SevenNet-l3i5 (machine-learned potential) gives V3B2 (space group P4/mbm) (-0.8% biaxial strain in the (001) plane) an average volume per atom of 10 Å³/atom. When unstrained V3B2 (P4/mbm) is measured, the volume is 10.02 Å³/atom (diffraction).
r2SCAN+rVV10 predicts that C$_5$H$_2$F$_4$N$_2$ (space group P2$_1$/c) has an electron mass parallel to the b-axis of 3.0 m_e, an electron m* (∥ c) of 4.5 m_e and a m$_e$* (⊥ bc) of 21 m_e.
HSE06 with spin–orbit coupling predicts that conduction electrons in SSe$_5$Sr$_6$ (space group C2/m) has a peak thermoelectric power factor per relaxation time at 300 K of 10 ×10¹⁰ W/(m K² s), a peak thermoelectric power factor per relaxation time at 600 K of 28 ×10¹⁰ W/(m K² s) and a peak thermoelectric power factor per relaxation time at 900 K of 47 ×10¹⁰ W/(m K² s).
HSE predicts that Ag$_3$BiO$_6$Tl$_2$ (space group C2/m) (-0.8% biaxial strain parallel to (100)) has a lowest optical phonon frequency at Γ (imaginary shown as negative) of 21.58 cm-1.
PET-MAD-S 1.6 (machine-learned potential) gives BaGe$_2$Rh$_2$ (space group I4/mmm) a ΔE$_f$ of -0.8 eV atom⁻¹.
r2SCAN+U predicts that Li2VCl4 (space group Cmmm) has a largest local spin moment inside an integration sphere of 2.49 μB.
HSE gives AgGaSTe(221) surface (space group Cc) (outermost layer AgS, subsurface AgGa$_2$Te$_2$S, from the bulk band edges) a surface ionization potential of 5.8 eV.
r2SCAN+U gives Ag$_2$CrO$_2$ (space group P$\bar{3}$m1) a largest local moment of 2.37 μB, a spontaneous magnetization of 0.50 T, an absolute spin polarisation at the Fermi level of 81 % and an energy advantage of parallel spin alignment over the best alternative arrangement of 10 meV per magnetic atom.
r2SCAN+rVV10 gives C14H14N4S2 (space group P21/c) a number of electrons in occupied 2p states per C atom of 2.7, a normalized first moment of the occupied C 2p projected density of states about the VBM of -5.42 eV, a number of electrons in occupied 1s states per H atom of 0.7, a normalized first moment of the occupied H 1s projected density of states about the VBM of -6.22 eV, a number of electrons in occupied 2p states per N atom of 3.5 and a normalized first moment of the occupied N 2p projected density of states about the VBM of -4.99 eV.
r²SCAN gives ScNiSi (space group Pnma) a phonon contribution to the Helmholtz free energy (T = 50 K) of 43 meV atom⁻¹, a phonon contribution to the Helmholtz free energy (T = 100 K) of 41 meV atom⁻¹, a phonon contribution to the Helmholtz free energy (T = 200 K) of 29 meV atom⁻¹, a phonon contribution to the Helmholtz free energy (T = 298 K) of 6 meV atom⁻¹, a phonon contribution to the Helmholtz free energy (T = 600 K) of -102 meV atom⁻¹ and a phonon contribution to the Helmholtz free energy (T = 1000 K) of -305 meV atom⁻¹.
r2SCAN+rVV10 with HSE06 band edges predicts that H at an interstitial site in AuClO$_3$Se (space group P$\bar{1}$) has a no. of unpaired electrons for defect charge +1 of 0.00 and a no. of unpaired electrons for defect charge 0 of 1.
r²SCAN gives CoFe$_7$(001) surface (space group C2/m) (outermost layer Fe, subsurface Fe and Co and, on the other side, outermost layer Fe, subsurface Fe, Fe, Fe, Fe and Co) an avg. surface energy γ$_s$ of 2.67 J m⁻² and a mean direction-averaged surface stress (tensile positive) of 2.9 N/m.